HSE06 hybrid DFT gives Cs3SrSnCl7 (I4mm) a theoretical band gap of 2.19 eV. r2SCAN meta-GGA gives alpha-elemental chromium (2 GPa) a theoretical band gap of 0.00 eV. When Cr (Im-3m) at ambient pressure is measured, the band gap is 0 eV (a metal, no gap). rev-vdW-DF2 gives a two-dimensional (2D) nanosheet of BN (boron nitride) (Fmm2, orthorhombic) (2 monolayers) a theoretical band gap of 4.09 eV. In experiments on BN (hexagonal, P63/mmc), the band gap is 5.9 eV (monolayer, 298 K, approximate value). HSE06 hybrid DFT predicts that HgZn2Se2Br2 (P-4m2) has a theoretical band gap of 2.02 eV.